MACE-MPA-0 (machine-learned potential) predicts that CuGaCl4 (I-4) (remark: doubtful: it relaxed to a cell whose proportions differ from the given one's by over 8%) has an atomic volume of 29 Å^3/atom. When CuGaCl4 (P-42c) is measured, the volume is 24.90 Å³/atom (288 K, diffraction).

r²SCAN predicts that Ta3Ag (Cmmm) has an atomic volume of 18 Å^3/atom.

PBEsol predicts that RbSc5Te8 (C2/m) ([100] axis strained uniaxially by +2%) has an atomic volume of 31 Å^3/atom.

r²SCAN predicts that Ba2CaWO6 (I4/m) has an atomic volume of 15 Å^3/atom. Experiment gives it a volume of 14.76 Å³/atom (diffraction).

r²SCAN predicts that Ta7Pt (I4/mmm) has an atomic volume of 17 Å^3/atom.

r2SCAN+U predicts that K2BaNiO3 (P4/mmm) has an atomic volume of 20 Å^3/atom.

r2SCAN+rVV10 predicts that CdOI2 (P3) has an atomic volume of 31 Å^3/atom.

r2SCAN+rVV10 predicts that VSbF8 (P-1) has an atomic volume of 14 Å^3/atom.

PET-MAD-S 1.6+D3(BJ) (machine-learned potential) gives In3Al2As5 (Imm2) an atomic volume of 26 Å^3/atom.

PBEsol gives ZrGe5N8 (R-3m) an atomic volume of 11 Å^3/atom.

r2SCAN+rVV10 predicts that CSb7 (C2/m) has an atomic volume of 28 Å^3/atom.

HSE06 gives ZrSiS4 (I41/amd) (pressurized to 4 GPa) an atomic volume of 20 Å^3/atom.

r²SCAN gives zinc-blende HgSe (F-43m) an atomic volume of 30 Å^3/atom. In experiments on it, the volume is 27.98 Å³/atom (diffraction).

r²SCAN gives ordered Mg1.5Zn3.5Ag (R-3m) an atomic volume of 16 Å^3/atom.

r²SCAN predicts that KNaO (P4/nmm) has an atomic volume of 16 Å^3/atom.

r²SCAN gives GdAuIn (P-62m) an atomic volume of 23 Å^3/atom. Experimentally, it has a volume of 22.73 Å³/atom (diffraction).

r²SCAN gives Nb3C2S (P63/mmc) an atomic volume of 13 Å^3/atom.

r2SCAN+U gives Sr3CoRu2O9 (P-3m1) an atomic volume of 12 Å^3/atom.

r²SCAN predicts that Y2NbRh5Ga2 (P4/mbm) has an atomic volume of 17 Å^3/atom.

PBEsol predicts that Sc4Rh2Ga (R-3m) has an atomic volume of 19 Å^3/atom.

r²SCAN predicts that AuInTe2 (I-42d) has an atomic volume of 33 Å^3/atom.

r2SCAN+rVV10 gives Bi2GeTe4 (R-3m) an atomic volume of 33 Å^3/atom. In experiments on it, the volume is 29.61 Å³/atom (diffraction).

LDA predicts that Ti3Ir (P4/mmm) has an atomic volume of 15 Å^3/atom. In the lab, Ti3Ir (Pm-3n) shows a volume of 15.71 Å³/atom (diffraction).

HSE06 predicts that CrB-type YGe (Cmcm) (-3.6% uniaxial strain along [100]) has an atomic volume of 22 Å^3/atom.